Calculated properties

## Sr3In2O6 [I4/mmm]
r2SCAN results
effective mass of conduction electrons within the a–b plane: 0.29 m0
electron m* (∥ c): 0.67 m0

## ordered Mg0.2Cd0.8Te [I-4m2], (100) slab, terminated by MgCd4Te5 over MgCd4Te5
r2SCAN+rVV10 results
Δz of surface Te (positive away from the slab center): 0.22 angstrom
Δz of surface Cd (positive away from the slab center): -0.60 angstrom
Δz of surface Mg (positive away from the slab center): -0.54 angstrom

## ErMg(110) (Pm-3m) on a SiGe(110) (F-43m) substrate
r2SCAN+rVV10 with HSE06 band edges results
remark: this method failed a lab check: a barrier's change between two metals on one substrate; 4f levels left out
electron barrier height: 0.57 eV
hole barrier height: 0.44 eV

## L10 NiPt [P4/mmm]
optB86b-vdW results
net magnetization: 0.5 μB per atom
experiment: Ni0.5Pt0.5 (alloy, Fm-3m): saturation moment per atom = 0.22 μB (average moment per atom)

## Zr2GeN4 [Fd-3m]
r2SCAN results
bulk modulus B_0: 216 GPa

## CdIn2Se4 [I-42m]
r2SCAN+rVV10 results
theoretical bandgap: 1.3 eV
experiment: CdIn2Se4 (α, P-42m): band gap = 1.55 eV (indirect, photoconductivity)

## Sr2In2O5 [C2/m]
r2SCAN results
hole mass 3° off the c-axis: 0.95 m0
b-axis hole mass m_h,b: 2.3 m0
hole effective mass m_h* at 3° from the (100) normal: 7.2 m0

## a-Fe-B (34 at.% B, balance Fe)
r2SCAN results
remark: a learned potential made the glass; this method failed its lab check
vibrational thermal conductivity κ_vib (300 K): 0.88 W/mK

## LiAg2SO4F [P-42m]
HSE06 results
remark: doubtful: the cell and its end members may not have kept one structure
energy of mixing ΔE_mix (reference states: Ag3SO4F and Li3SO4F, both in space group P-43m): 27.26 meV per atom

## Ga2GeTe [I-42d], temperature: 300, mass of: Te, mass: 72.6
Boltzmann equation in r2SCAN+rVV10, with Te's mass set to 72.6 results
coherence fraction κ_C/(κ_P + κ_C) at room temperature from r2SCAN BTE calculations with one element's mass modified: 1.52 %
r2SCAN BTE 4ph share of heat-carrying phonon scattering at room temperature with mass substitution on one element: 10.9 %
mean free path Λ_50 at which the normalized cumulative κ_lat reaches 0.5 (r²SCAN BTE, one element's mass modified, T = 300 K): 117.5 nm
lattice thermal conductivity along the a axis at room temperature from the Boltzmann transport equation in r2SCAN with the atomic mass of one element changed: 11.57 W/mK
κ_l,b (300 K, BTE, r2SCAN, mass substitution on one element): 11.57 W/mK
c-axis lattice thermal conductivity at room temperature from the Boltzmann transport equation in r2SCAN with the atomic mass of one element altered: 10.54 W/mK

## Ca3Zn3In8 [Immm]
r2SCAN results
real part of the dielectric function at 633 nm: -11
imaginary part of the dielectric function at 633 nm: 29

## amorphous Si71Ge21Mg8 oxide
r2SCAN with HSE06's shift results
remark: a learned potential made the glass
theoretical E_Tauc: 5.48 eV
RI at 633 nm: 1.515

## BeCd2S3 [P-3m1]
r2SCAN results
theoretical lowest direct bandgap: 1.524 eV

## NaCuHfSeS2 [Cmcm]
r2SCAN shifted to the HSE06 gap results
theoretical absorption onset relative to the band gap: 0.05 eV
direct absorption onset at α = 10 μm⁻¹: 2.83 eV
absorption coefficient at 589 nm from direct transitions: 2.0 per μm
limiting efficiency of a 0.5-micrometre-thick solar cell based on the direct absorption spectrum: 26.7 %

## Ag2HgSnTe4 [Pmn2_1]
r2SCAN+rVV10 results
elongation of the equilibrium crystal habit: 1.6
Wulff shape flatness: 1.18
percentage area of the main crystallographic form in the equilibrium habit: 54 %
area-averaged γ of the equilibrium crystal shape (ECS): 0.28 J m⁻²
formation energy of a 5-nanometer particle: -0.057 eV per atom
Wulff shape sphericity Ψ: 0.86

## Zr0.8Al0.2O1.38N0.35 deposited on GaN
r2SCAN with hybrid band edges results
remark: a learned potential made the glass; this method failed a lab check: barrier for electrons
conduction band offset (Zr0.8Al0.2O1.38N0.35 relative to GaN): 0.962 eV

## La2Cu7Ga3 [P2/m]
r2SCAN results
C11: 155 GPa
C12: 80.1 GPa
C13: 71.1 GPa
C22: 179 GPa
C23: 69.6 GPa
C33: 162 GPa

## FeP4 [C2/c]
r2SCAN shifted to the HSE06 gap results
theoretical absorption onset relative to the band gap: 0.38 eV
direct absorption onset at α = 10 μm⁻¹: 2.47 eV
absorption coefficient at 589 nm from direct transitions: 0.00 per μm
limiting efficiency of a 0.5-micrometre-thick solar cell based on the direct absorption spectrum: 14.2 %

## La2InAl [Imm2]
r2SCAN results
unsigned quadrupole coupling constant (QCC) of Al: 5.50 MHz
max. NQR freq. (Al): 1.65 MHz

## Ti5Cr [P4/mmm]
r2SCAN+rVV10 results
density of electronic states g(E) within roughly 0.2 eV on either side of the Fermi level: 1.625 states/eV per atom

## non-crystalline hafnium aluminum zirconium tantalum oxide (Al/(Hf+Al+Zr+Ta) = 0.16, Zr/(Hf+Al+Zr+Ta) = 0.16, Ta/(Hf+Al+Zr+Ta) = 0.08)
r2SCAN+rVV10 results
remark: a learned potential made the glass
material density: 7.89 g/cm³

## SrCa2As2 [P-3m1], -1.2% (0001) biaxial strain
PET-OMat-S (machine-learned potential) results
volume per atom: 31 Å³ per atom

## La2RhGa5 [Cmcm]
r2SCAN results
unscreened Drude plasma energy: 2.74 eV
minimum unscreened plasma energy over polarizations: 2.10 eV
lowest plasmon energy: 13.30 eV
−Re(ε)/Im(ε) at a wavelength of 633 nm: 0.12
solar absorptivity of the opaque material: 39 %
visible light transmittance of a 10 nm film: 20 %

## BaZrN2 [P4/nmm], barium-on-zirconium antisite
HSE06 results
trap level E_t − E_v (-/2-): 1.42 eV
trap depth E_c − E_t (-/2-): 0.65 eV

## BaSm2ZnO5 [Pnma]
r2SCAN results
2p orbital population per O atom (occupied states): 5.1
band center ε_2p − E_VBM of occupied O states: -1.95 eV

## Sr2TiO3F2 [P4/nmm], fluorine-on-oxygen antisite, Wyckoff position 4f (0.75, 0.25, 0.29)
r2SCAN with HSE06 band edges results
remark: further charges may be stable
zero-phonon transition energy for hole capture by the q = 0 defect: 3.26 eV
relaxation energy E_rel (hole capture, initial charge 0): 0.96 eV
⟨ħω⟩ (h⁺ capture, initial q = 0): 76 meV
lower bound to the Huang-Rhys S factor for hole capture at a centre in charge state 0: 12.6
classical barrier height E_b for nonradiative h⁺ capture at q = 0: 1.37 eV
PL peak position for radiative hole capture by the 0 charge state: 2.30 eV

## Ba2In2Sb2P [P-1]
r2SCAN+rVV10 results
unsigned quadrupole coupling constant (QCC) of In: 108 MHz
max. NQR freq. (In): 18.0 MHz
EFG V_zz (Sb): -32.3 ×10²¹ V/m²
EFG asymmetry (Sb): 0.65
unsigned quadrupole coupling constant (QCC) of Sb: 424 MHz
max. NQR freq. (Sb): 119 MHz

## ordered Hg0.5Cd0.5Te [P3m1], tellurium interstitial, at the chemical potential limit most favorable to the defect
r2SCAN+rVV10 with HSE06 band edges results
formation energy (E_F = E_g/2): 1.52 eV

## ScCu4Zn8 [I4/mmm]
r2SCAN results
DOS at the Fermi level: 0.40 per eV per atom

## Sc8As3PTe4 [R-3m]
r2SCAN results
theoretical bandgap: 0.0 eV

## 2H-SiC [P6_3mc], cobalt-for-silicon substitution
r2SCAN with HSE06 band edges results
photoluminescence linewidth at room temperature for recombination of a valence-band hole with the defect in charge state -1: 0.37 eV

## marcasite-type OsP2
BEEF-vdW results
E_f: -0.5 eV per atom
experiment: formation enthalpy = -33 kcal/mol (298 K)